{"formula": "ScAu2Al", "sg": "Fm-3m", "xc": "DFT-PBEsol", "near-Fermi-level density of states (DOS, window half-width ≈ 0.2 eV) [states/eV per atom]": 0.446, "⟨v_F⟩ [10⁵ m/s]": 7.033, "polycrystalline shear modulus in the Voigt-Reuss-Hill approximation [GPa]": 25.73, "VRH Young's modulus [GPa]": 72.47, "C11 [GPa]": 151.5, "C12 [GPa]": 122.0}
{"formula": "cobalt metal", "case": "(0001)-oriented film, thickness ≈ 14 Å, Fe substituted for the outermost Co", "xc": "DFT-r2SCAN", "near-Fermi-level density of states (DOS, window half-width ≈ 0.2 eV) [states/eV per atom]": 0.959, "near-E_F spin polarization [%]": -72.35, "max. atomic spin moment m_s [μ_B]": 2.927}
{"formula": "Sb2PAs", "sg": "P-4m2", "xc": "rSCAN", "near-Fermi-level density of states (DOS, window half-width ≈ 0.2 eV) [states/eV per atom]": 0.389, "⟨v_F⟩ [10⁵ m/s]": 7.552}
{"formula": "Al2W3TiC2", "sg": "P3m1", "xc": "revPBE", "near-Fermi-level density of states (DOS, window half-width ≈ 0.2 eV) [states/eV per atom]": 0.431}
{"formula": "ZrHfN2", "sg": "P4/mmm", "xc": "DFT-r2SCAN", "near-Fermi-level density of states (DOS, window half-width ≈ 0.2 eV) [states/eV per atom]": 0.307, "⟨v_F⟩ [10⁵ m/s]": 10.21, "polycrystalline shear modulus in the Voigt-Reuss-Hill approximation [GPa]": 161.7, "VRH Young's modulus [GPa]": 405.1, "C11 [GPa]": 479.7, "C12 [GPa]": 215.5}
{"formula": "AgZnN", "sg": "F-43m", "xc": "DFT (LDA)", "near-Fermi-level density of states (DOS, window half-width ≈ 0.2 eV) [states/eV per atom]": 0.229, "⟨v_F⟩ [10⁵ m/s]": 3.105}
{"formula": "Ti3CN2", "sg": "I4/mmm", "case": "lattice fixed to that of Zr3CN2", "xc": "rev-vdW-DF2", "near-Fermi-level density of states (DOS, window half-width ≈ 0.2 eV) [states/eV per atom]": 0.481}
{"formula": "VZrC2", "sg": "P4/mmm", "xc": "DFT-PBE", "near-Fermi-level density of states (DOS, window half-width ≈ 0.2 eV) [states/eV per atom]": 0.495, "⟨v_F⟩ [10⁵ m/s]": 3.915}
{"formula": "molybdenum", "case": "P = 7.5 GPa", "xc": "DFT (LDA)", "near-Fermi-level density of states (DOS, window half-width ≈ 0.2 eV) [states/eV per atom]": 0.623, "⟨v_F⟩ [10⁵ m/s]": 8.267, "direction-averaged Drude plasma frequency [eV]": 9.358, "orientation-averaged ρλ product [10⁻¹⁶ Ω m²]": 5.444, "experimental value": "Mo (Im-3m): product of resistivity and mean free path 6.2 10⁻¹⁶ Ω m² (film, 295 K, by Fuchs' model, Fuchs-Sondheimer fit of resistivity against thickness); Mo (Im-3m) at ambient pressure: plasma energy 7.5 eV"}
{"formula": "HfWTe8", "sg": "P422", "case": "(100) surface, 13.2 Å film", "xc": "DFT-PBE", "near-Fermi-level density of states (DOS, window half-width ≈ 0.2 eV) [states/eV per atom]": 0.568}
{"formula": "MoNb", "sg": "Cmme", "xc": "TPSS", "near-Fermi-level density of states (DOS, window half-width ≈ 0.2 eV) [states/eV per atom]": 0.652, "⟨v_F⟩ [10⁵ m/s]": 6.141}
{"formula": "CsCl-type ruthenium monosilicide", "xc": "PW91", "near-Fermi-level density of states (DOS, window half-width ≈ 0.2 eV) [states/eV per atom]": 0.131}